{"compound": "ZrCo3Ge2", "space_group": "C2/m, No. 12", "method": "r2SCAN", "mean Bader effective charge QB of Zr [e]": 1.67, "mean Bader effective charge QB of Co [e]": -0.25, "mean Bader effective charge QB of Ge [e]": -0.45}
{"compound": "BeO", "space_group": "Fm-3m", "method": "r2SCAN", "crystallographic density Dx [g/cm^3]": 3.50, "decomposition energy (negative if stable) [meV per atom]": 504, "cohesive energy [eV atom⁻¹]": 5.79, "measured": "BeO (P63mc): density = 2.9 g/cm³ (discontinuous fibre), cohesive energy = 1183.1 kJ/mol (298.15 K, enthalpy of atomisation at 298 K)"}
{"compound": "Rb2CaH4", "space_group": "I4/mmm, No. 139", "system": "valence-band holes", "method": "HSE06 + spin-orbit coupling", "peak relaxation-time-normalized power factor at 300 K [×10¹⁰ W/(m K² s)]": 21, "peak relaxation-time-normalized power factor at 600 K [×10¹⁰ W/(m K² s)]": 31, "peak relaxation-time-normalized power factor at 900 K [×10¹⁰ W/(m K² s)]": 35}
{"compound": "Na2CaHfTe4", "space_group": "P2/m", "system": "at 4 GPa", "method": "HSE06", "remark": "without LO-TO splitting", "highest phonon wavenumber at q = 0 (without LO–TO splitting) [cm⁻¹]": 234}
{"compound": "Y4Sb3", "space_group": "I-43d, No. 220", "method": "r2SCAN+rVV10", "logarithmic derivative of the magnetic moment with respect to volume": 1.89, "incompressibility K [GPa]": 69.0}
{"compound": "double perovskite Ba2MgMoO6", "system": "aluminum on the magnesium site (Al_Mg), growth conditions giving the lowest defect formation energy", "method": "r2SCAN with HSE06 band edges", "remark": "further charges may be stable", "formation energy at the VBM for charge state +1 [eV]": -2.53}
{"compound": "Sr2NiPt2", "space_group": "Immm, No. 71", "method": "r2SCAN", "density of states at the Fermi level with spin-orbit coupling [per eV per atom]": 0.42}
{"compound": "Zr2In5", "space_group": "P4/mbm", "method": "r2SCAN", "average interband ε₂ between 800 and 2500 nm": 37}
{"compound": "Au4Ge3", "space_group": "I-43d, No. 220", "method": "PBEsol", "volume [A^3/atom]": 18.1}
{"compound": "Ta2TiVO8", "space_group": "Cmmm, No. 65", "method": "PET-OMat-S (machine-learned potential)", "VRH shear modulus G [GPa]": 87.61, "aggregate Young's modulus Y (VRH) [GPa]": 230.3, "Hill-averaged Poisson ratio": 0.315, "polycrystalline longitudinal sound velocity [km s⁻¹]": 6.796, "polycrystalline shear wave velocity [km s⁻¹]": 3.535, "Debye temperature derived from elastic moduli [K]": 520.0}
{"compound": "Pb2CuPuS5", "space_group": "Cmc21", "method": "r2SCAN", "magnetization M [μB/atom]": 0.00}
{"compound": "AgPt2Cu", "space_group": "Pmmm, No. 47", "method": "HSE06", "electronic DOS in a window of about ±0.2 eV centered on the Fermi energy [states/eV per atom]": 0.378, "average Fermi velocity [10⁵ m/s]": 7.984}
{"compound": "Ac2SbAs", "space_group": "R-3m, No. 166", "method": "r2SCAN+rVV10", "elastic shear modulus [GPa]": 37, "elastic modulus [GPa]": 91}
{"compound": "MgZrTiO5", "space_group": "Cmc21, No. 36", "method": "SevenNet-0+D3(BJ) (machine-learned potential)", "bulk modulus [GPa]": 150}
{"compound": "CuInTeS", "space_group": "R3m, No. 160", "method": "r2SCAN+rVV10", "elastic modulus c11 [GPa]": 86.7, "elastic modulus c12 [GPa]": 55.4, "elastic modulus c13 [GPa]": 40.6, "elastic modulus c33 [GPa]": 101, "elastic modulus c44 [GPa]": 18.2, "elastic modulus c14 [GPa]": -8.2}
{"compound": "fcc Ni", "method": "OFR2", "volume [A^3/atom]": 10.4, "measured": "volume = 10.94 Å³/atom (293 K, diffraction)"}
{"compound": "In6AlAs6Sb", "space_group": "R3m", "system": "at 2 GPa", "method": "r2SCAN", "frequency of the lowest Γ-point optical mode (negative values denote imaginary frequencies) [cm⁻¹]": 23.82}
{"compound": "Hf2Ti2O", "space_group": "P4/mmm, No. 123", "system": "uniaxially strained by +2% along [110]", "method": "r2SCAN", "frequency of the lowest Γ-point optical mode (negative values denote imaginary frequencies) [cm⁻¹]": 134.4}
{"compound": "Y3Fe2Ge3", "space_group": "Cmcm, No. 63", "method": "r2SCAN", "bulk resistivity times mean free path along the axis where the product is largest [×10⁻¹⁶ Ω m²]": 142}
{"compound": "TlVSbI6", "space_group": "P312", "method": "r2SCAN+U+rVV10", "V spin moment magnitude (with SOC) [μ_B]": 2.68}
{"compound": "Ca2Au15In2", "space_group": "R-3m, No. 166", "method": "r2SCAN", "average interband ε₂ between 800 and 2500 nm": 44}
{"compound": "As2S3(010)/InGaZnO4(11-20) heterointerface", "method": "r2SCAN+rVV10 with HSE06 band edges", "valence-band offset (As2S3 minus InGaZnO4) [eV]": 1.29, "conduction-band offset (As2S3 minus InGaZnO4) [eV]": 1.01}
{"compound": "MoRh6Sn", "space_group": "P4/mmm, No. 123", "method": "r2SCAN", "crystallographic density Dx [g/cm^3]": 11.87, "decomposition energy (negative if stable) [meV per atom]": -28, "cohesive energy [eV atom⁻¹]": 5.50, "total density of states (TDOS) at EF [per eV per atom]": 0.54}
{"compound": "Rh2(SO4)3", "space_group": "R-3", "method": "r2SCAN", "static k value": 7.0}